Simulation summary

* La2PtZn3Al4 [P-4m2]: DFT (r2SCAN) plasma frequency ωp 4.46 eV, r.m.s. Fermi speed 6.14 ×10⁵ m/s, ρ0λ product 16.3 ×10⁻¹⁶ Ω m², minimum unscreened plasma frequency 4.04 eV, largest principal value of ωp 4.65 eV, product of bulk resistivity and mean free path (ρ0λ) along the optimal axis 15.4 ×10⁻¹⁶ Ω m²
* CuAgSbO3 [Pc]: hybrid DFT (HSE06) electron band mass 1.99 mₑ
* KSbO3 [Fd-3m], (100)-oriented surface: r2SCAN+rVV10 surface electron affinity Eea calculated with a semilocal XC functional 5.04 eV, surface ionization energy (IE) calculated with a semilocal XC functional 7.23 eV
* UO3 [Pnma]: DFT (r2SCAN) magnetization M 0.0 μB/atom
* YbMnIrGe2 [I-4m2]: DFT (r2SCAN) plasma frequency ωp 2.16 eV, r.m.s. Fermi speed 1.95 ×10⁵ m/s, ρ0λ product 24.3 ×10⁻¹⁶ Ω m², minimum unscreened plasma frequency 1.90 eV, largest principal value of ωp 2.28 eV, product of bulk resistivity and mean free path (ρ0λ) along the optimal axis 22.2 ×10⁻¹⁶ Ω m²
* K6U2Mo4O21 [P-1]: DFT (r2SCAN) average volume per atom 18 Å3/atom [experiment: volume = 18.02 Å³/atom (diffraction)]
* TiCoBi [F-43m], at 600 K: DFT (r2SCAN) lattice contribution to the thermal conductivity 10 W/(m·K), kL (no isotope scattering) 10 W/(m·K), phonon thermal conductivity for a grain size of 100 nm 7.1 W/(m·K), phonon thermal diffusivity 4.5 mm²/s, isochoric heat capacity per unit volume 2.27 MJ/(m³ K), heat-capacity-weighted anharmonic linewidth (% of frequency) 0.91
* CaCuSb2 [P4/nmm]: DFT (r2SCAN) Ca 3d projected DOS at the Fermi level (states/eV per Ca atom) 0.26, Cu 3d projected DOS at the Fermi level (states/eV per Cu atom) 0.16, Sb 5s projected DOS at the Fermi level (states/eV per Sb atom) 0.022, Sb 5p projected DOS at the Fermi level (states/eV per Sb atom) 0.52